- Cu₂TiTe₃ (C2/m), (201̄)-oriented surface, Te termination above Te and Ti: r2SCAN surface energy σ 0.1 J m-2
- TiOCl (Pmmn), temp. 600 K: r2SCAN+U+rVV10 κ_L along a in a single 100 nm grain 4.4 W/(m·K), phonon thermal conductivity in the b direction inside one 100 nm grain 6.5 W/(m·K), c-axis κ_ph within one 100 nm crystallite 0.51 W/(m·K)
- LaRuCoB₂ (I4̄m2): LDA calculated band-gap energy 0.0 eV
- RbK₂AcF₆ (C2/m): r2SCAN + SOC valence-band spin splitting 0.00 meV, valence-band spin-splitting coefficient α 0.00 eV Å, spin splitting Δ_CB 0.00 meV, conduction-band spin-splitting constant α 0.00 eV Å
- C₁₀H₁₀B₂N₄ (P2₁/m): r2SCAN+rVV10 shifted to the HSE06 gap refractive index n (λ → ∞) 1.79, electronic dielectric constant 3.20, 589 nm refractive index 1.83, long-wavelength birefringence 0.365, Δn at 589 nm 0.404, constringence 25
- AgHg2AlTe4 (I-42m), Ni on Al's site: HSE06 (0/−1) acceptor level above the valence band 0.15 eV, (0/−1) acceptor level below the conduction band 0.82 eV
- MgCu₂Zn (Fm3̄m): r2SCAN average partial charge on magnesium by Bader partitioning 1.59 e, average partial charge on copper by Bader partitioning -0.71 e, average partial charge on zinc by Bader partitioning -0.17 e
- RbLaCu2P2 (P-3m1): r2SCAN nearest-neighbour Cu–P distance 2.37 Å, nearest-neighbour La–P distance 3.06 Å, nearest-neighbour Rb–Cu distance 3.51 Å
- BaBiO(BO₃) (Pnma), temp. 600 K: r2SCAN lattice heat conductivity 1.3 W/(m·K), phonon thermal conductivity of the isotopically pure crystal 1.4 W/(m·K), lattice thermal conductivity at a grain size of 100 nm 1.2 W/(m·K), lattice component of thermal diffusivity 0.56 mm²/s, volumetric specific heat at constant volume 2.39 MJ/(m³ K), heat-capacity-weighted phonon–phonon linewidth in per cent of frequency 6.5
- Ba3Ni (Cmmm): r2SCAN+rVV10 E_exf 31.8 meV Å⁻², E_exfol/atom 221 meV atom⁻¹, exfoliation energy relative to a lower-energy bulk stacking 36.6 meV Å⁻², monolayer density of states at the Fermi level 0.91 per eV per atom, monolayer work function 2.37 eV
- Li₂CaAu₂As₂ (R3̄m): r2SCAN formation enthalpy -0.8 eV atom⁻¹
- PdAs₂O₆ (P3̄1m): r2SCAN highest magnetic moment on any atom 1.36 Bohr magnetons, saturation magnetization 0.00 T, E(lowest non-FM order) − E(FM) -49 meV per magnetic atom [experiment: ordered moment = 1.92 μB (for Pd, at 5 K, by neutron diffraction, on a powder)]
- SrCaZn2F8 (I-4): r2SCAN shifted to the HSE06 gap refractive index n (λ → ∞) 1.47, electronic dielectric constant 2.15, 589 nm refractive index 1.47, long-wavelength birefringence 0.005, Δn at 589 nm 0.005, constringence 97
- TiFe₂Pd₉ (P4/mmm): r2SCAN + SOC spin-only magnetisation 0.61 T
- BaMoO₄ (I4₁/amd): r2SCAN Fröhlich polaron constant α of conduction electrons 4.10, electron polaron binding energy E_p 172 meV, effective mass of the electron polaron 3.0 m_0, average energy of the polar longitudinal-optic modes 40 meV
- NbW₂CN₂ (Cm): BEEF-vdW average volume per atom 11 Å³ per atom
- MgCo6Ge6 (P6/mmm): r2SCAN L* value 73, color coordinate a* -3, metric chroma C*_ab 6
- zinc-blende InP, defect pair of silicon on the indium site and sulfur on the phosphorus site (SiIn–SP): HSE06 (+2/+1) double donor level above the valence band 1.33 eV, (+2/+1) double donor level below the conduction band 0.02 eV
- HfPt₈ (I4/mmm): r2SCAN real permittivity ε′ at 633 nm -8.0, imaginary permittivity ε″ at 633 nm 21
- SrRuS₃ (Pnma): HSE06 DOS near E_F (about ±0.4 eV) 0.253 states/eV per atom, spin polarisation near the Fermi level -74.15 %, largest local spin magnetic moment μ_spin 1.218 Bohr magnetons
- La2SnSi2 (P4/mbm): r2SCAN incompressibility 66 GPa
- LiTaO₃ (P2₁3), negative charge carriers (e⁻): HSE06 + SOC peak relaxation-time-normalized power factor at 300 K 17 ×10¹⁰ W/(m K² s), peak relaxation-time-normalized power factor at 600 K 38 ×10¹⁰ W/(m K² s), peak relaxation-time-normalized power factor at 900 K 49 ×10¹⁰ W/(m K² s)
- Rb₂NbF₆ (P3̄m1): HSE06 largest magnitude of the magnetisation integrated over one Nb-centred atomic sphere 0.49 Bohr magnetons
- LaAuGa₂ (R3̄m), (0001) in-plane biaxial strain of +3%, no out-of-plane cell relaxation: HSE06 min. optical phonon freq. at Γ (imag. as negative) 62.01 cm-1